| crystal | space group | case | theory | result | observed |
|---|---|---|---|---|---|
| Cu2Sc3Y | Pmc2_1, no. 26 | - | DFT (r2SCAN) | avg. Bader charge (Y) 1.30 e; avg. Bader charge (Sc) 1.17 e; avg. Bader charge (Cu) -2.41 e | - |
| beta-BiB3O6 | P21/c | no spin | DFT (r2SCAN) | volume 10.8 Å^3/atom | BiB3O6 (C2): volume 11.13 Å³/atom (diffraction) |
| In2RhZr | I4/mmm, no. 139 | - | DFT (r2SCAN) | interband ε2 averaged over 800–2500 nm 40 | - |
| Sn4Ti6Zr | R-3m, no. 166 | under biaxial strain of -2% in the (0001) plane | DFT (r2SCAN) | theoretical band gap 0.00 eV | - |
| WHg2O4 | C2/c, no. 15 | - | DFT (r2SCAN) | principal EFG component Vzz at the W site 16.9 ×10²¹ V/m² | - |
| Mn2Yb2O7 pyrochlore | - | - | r²SCAN+U shifted to the HSE06 gap | direct contribution to the absorption coefficient at 589 nm 0.00 per μm; photovoltaic efficiency limit of a 0.5 μm film from direct optical transitions 4.8 % | - |
| PuTl2CsBr6 | P2_1/c, no. 14 | - | r²SCAN+U | Cs 5p orbital occupancy per atom 6.0; centre of gravity of the occupied Cs 5p states with respect to the top of the valence band -7.62 eV; Tl 6s orbital occupancy per atom 1.9; centre of gravity of the occupied Tl 6s states with respect to the top of the valence band -3.94 eV; Tl 6p orbital occupancy per atom 0.7; Pu 6d orbital occupancy per atom 1.8 | - |
| UOs4P12 | Im-3 | - | DFT (r2SCAN) | avg. Bader charge (U) 1.85 e; avg. Bader charge (Os) 0.03 e; avg. Bader charge (P) -0.16 e | - |
| AlP(110) covered by ZrIr3(110) | - | - | r²SCAN+rVV10 | shortest interatomic distance across the interface 2.18 Å; interfacial dipole -0.00992 eV | - |
| Co2CdMgF8 | Cmmm, no. 65 | - | hybrid DFT (HSE06) | size of the largest magnetic moment inside any cobalt atomic sphere 2.65 Bohr magnetons | - |
| SiS2O8 | C2/m, no. 12 | - | r²SCAN+rVV10 | F_vib(50 K) 105 meV/atom; F_vib(100 K) 104 meV/atom; F_vib(200 K) 97 meV/atom; F_vib(298 K) 85 meV/atom; F_vib(600 K) 19 meV/atom; F_vib(1000 K) -117 meV/atom | - |
| In4CuPd15 | P4/mmm, no. 123 | - | DFT (r2SCAN) | small-sphere absorption in water over the 400–700 nm range 18 μm²/μm³; small-sphere absorption in water over the 700–1350 nm range 5.1 μm²/μm³ | - |